Crystal & Space group & Case & experiment & Theory & Remark & Result \\
\hline
SrMoO$_4$(001) (scheelite structure)–Pt(111) interface & - & - & - & r2SCAN+rVV10 & this method failed a lab check: a work of adhesion's change between two substrates & work of separation 0.73 J/m²; adhesion energy W$_{ad}$ (capped at twice the metal's surface energy) 0.73 J/m²; Young's contact angle 131 degrees \\
In3Ga2N5 & I-4m2 & Al substituting for Ga, 1 in 10 & - & PBEsol & - & substitution energy E$_{sub}$ -1.7 eV \\
F$_4$FeSn & P-1 & - & - & r2SCAN+U & - & largest on-site spin moment (sphere-integrated) 3.45 μB \\
Cu$_2$S$_2$Se$_2$SiZn & Fmm2 & - & - & r²SCAN & signs depend on the cell's orientation & clamped-ion electro-optic coefficient r$_{42}$ -1.08 pm/V; clamped-ion electro-optic coefficient r$_{23}$ -1.12 pm/V; clamped-ion electro-optic coefficient r$_{51}$ 0.35 pm/V; clamped-ion electro-optic coefficient r$_{33}$ -0.83 pm/V; clamped-ion electro-optic coefficient r$_{13}$ 0.38 pm/V \\
Ge$_2$O$_6$Sn & P-31m & - & - & LDA (VWN) & - & calculated direct gap E$_g$,dir 1.584 eV \\
rock-salt SY & - & (110) surface, top layer half a layer of SY, then SY & - & r²SCAN & - & Y surface-atom displacement along the outward normal, referenced to the slab center -0.31 angstrom; S surface-atom displacement along the outward normal, referenced to the slab center 0.07 angstrom \\
A15 Nb3Pt & Pm-3n & -1% biaxial strain in the (110) plane & unstrained Nb3Pt (Pm-3n): volume 16.96 Å³/atom (diffraction) & PET-OMat-S (machine-learned potential) & - & volume per atom 17 Å^3/atom \\
I4/mmm Dy$_2$O$_2$Te(101) grown on P4$_2$/mnm TiO$_2$(110) & - & - & - & r2SCAN+rVV10 & - & work of separation 0.999 J/m²; minimum distance across the interface d$_{min}$ 2.28 angstrom; potential step due to the interface dipole -1.70 eV \\
Ga$_2$Ge$_2$SeTe & R3m & - & - & HSE06 & - & calculated direct band gap 0.91 eV; calculated electronic band gap E$_g$ with SOC included 0.84 eV \\
CrO$_{12}$Rb$_2$Te$_3$ & R-3m & - & - & r2SCAN shifted to the HSE06 gap & - & refractive index in the long-wavelength limit 1.94; ε$_∞$ 3.75; RI at 589 nm 2.02; Δn(λ → ∞) 0.159; refractive-index anisotropy at 589 nm 0.252; direct absorption onset at α = 1 μm⁻¹ 2.51 eV \\
F$_4$InNaZn & P2$_1$/m & - & - & r²SCAN & - & E$_f$ -2.5 eV/atom \\
NbV2Al4 & I4/mmm & - & - & r²SCAN & - & partial DOS of Nb 4d states at E$_F$ per eV and Nb atom 1.62; partial DOS of V 3d states at E$_F$ per eV and V atom 0.74; partial DOS of Al 3p states at E$_F$ per eV and Al atom 0.092 \\
FeLiO$_4$P & Pnma & - & formation enthalpy -1616 kJ/mol (high-temperature drop calorimetry) & rev-vdW-DF2 & - & E$_f$ -2.0 eV/atom \\
Ti2NiB3 & Cmcm & compare: mixture & - & RPBE & - & V$_0$ (RPBE) 9.76 Å^3/atom; RPBE formation energy -0.866 eV/atom \\
Hf$_2$O$_8$TiZr & Cmm2 & (001) in-plane biaxial strain of +2.4%, no out-of-plane cell relaxation & - & PBEsol & - & E$_{strained}$ − E$_{unstrained}$ 18.45 meV/atom; average in-plane normal stress (+ tensile, − compressive) 9.630 GPa \\
ZnGeAsP & Cc & at 600 K & - & r²SCAN & - & ω at 50% κ$_{ph}$ accumulation 51 cm^-1; ω at 90% κ$_{ph}$ accumulation 108 cm^-1 \\
Mn$_8$Sn & I4/mmm & under uniaxial strain of +2% in the [001] direction & - & OFR2 & - & electronic density of states near the Fermi level (within about 0.2 eV) 1.131 states/eV per atom \\
Cu$_2$K$_2$MgSe$_4$ & C2/m & - & - & r²SCAN & - & magnitude of e²qQ/h at the Cu site 21.3 MHz; highest nuclear quadrupole resonance frequency of copper 11.7 MHz; electric field gradient (EFG) V$_{zz}$ at magnesium nuclei 1.72 ×10²¹ V/m²; EFG asymmetry parameter η at the Mg site 0.09; magnitude of e²qQ/h at the Mg site 8.27 MHz; highest nuclear quadrupole resonance frequency of magnesium 2.48 MHz \\
AsLiSr & P-6m2 & - & - & LDA & - & E$_f$ -1.0 eV/atom \\
HfN$_4$Ru$_2$Zr & P3m1 & - & - & PBEsol+DMFT & - & largest lasting magnetic moment of any d shell in the paramagnetic regime 0.118 μB; largest instantaneous d-shell magnetic moment 1.604 μB; ratio of the quasiparticle effective mass to the band mass 1.120 \\
Zr2NiCu3Al2 & P3m1 & - & - & r²SCAN & - & single-crystal elastic constant C11 254 GPa; single-crystal elastic constant C12 95.0 GPa; single-crystal elastic constant C13 87.0 GPa; single-crystal elastic constant C33 248 GPa; single-crystal elastic constant C44 69.5 GPa; single-crystal elastic constant C14 11.4 GPa \\
Ta2NbWC3 & R3m & - & - & PBEsol & - & wavenumber of the lowest-lying optical phonon at the Brillouin zone centre (negative if imaginary) 70.78 cm^-1; 300 K lattice-scattering resistivity in the basal plane 31.87 μΩ cm; phonon-limited resistivity along the c axis at 300 K 51.00 μΩ cm; electron-phonon coupling constant λ 0.444; electron MFP at 300 K 4.723 nm \\
CdMg$_2$Se$_5$Zn$_2$ & I-4m2 & - & - & r²SCAN & - & density ρ 4.51 g/cm³; E$_{compound}$ − E$_{competing}$ phases 15 meV/atom; cohesion energy 3.08 eV/atom \\
hexagonal Tb3CuSnS7 & P63, #173 & copper antisite on the terbium site & - & r2SCAN with HSE06 band edges & - & ZPL energy for hole capture by the -2 charge state 1.28 eV \\